First-principles data

tetragonal Bi2PbO4Br2 (space group I4/mmm) by r2SCAN+rVV10 -> ρ_calc 8.64 g cm⁻³, formation energy ΔEcp relative to the most competing phases 43 meV per atom, E_coh 3.67 eV per atom
Cs2S (space group P42/mnm), no spin by r2SCAN+rVV10 -> ρ_calc 3.10 g cm⁻³, E_coh 2.66 eV per atom; vs experiment: Cs2S (Pnma): density 4.15 g/cm³ (pycnometric), cohesive energy 191 kcal/mol, or 2.76 eV per atom (298 K)
trigonal lead dibromide (PbBr2) (space group P3m1), freestanding sheet, thickness of 2 layers by r2SCAN+rVV10 -> cleavage energy Ecl 0.18 J/m^2
Zn4P2Se (space group I-4m2), temperature: 300, doping: 18 by a constant relaxation time in r2SCAN with spin-orbit coupling -> n-type Seebeck coefficient S at 10¹⁸ cm⁻³ and 300 K (CRTA) -265 μV/K, Seebeck coefficient at room temperature and a hole concentration of 10¹⁸ cm⁻³ in the constant relaxation time approximation 480 μV/K
cubic aluminium nitride (AlN) (space group F-43m) by LDA -> calculated VBM–CBM gap 3.26 eV; vs experiment: band gap 5.34 eV (zincblende)
trigonal Sc3AsO6 (space group P-3) by r2SCAN, of the electrons alone, at long wavelengths -> Δn 0.148, refraction index 2.029
orthorhombic K2S2O3 (space group Pnma) by r2SCAN+rVV10 -> ρ_calc 2.47 g cm⁻³, formation energy ΔEcp relative to the most competing phases 63 meV per atom, E_coh 4.05 eV per atom; vs experiment: K2S2O3 (phase not stated): density 2.23 g/cm³ (298 K)
tetragonal lutetium orthoarsenate (LuAsO4) (space group I41/amd) by PET-OMAD-S (machine-learned potential) (remark: without LO-TO splitting) -> ω_max(Γ) 832 cm-1; vs experiment: highest zone-centre phonon 905 cm⁻¹ (polarised Raman)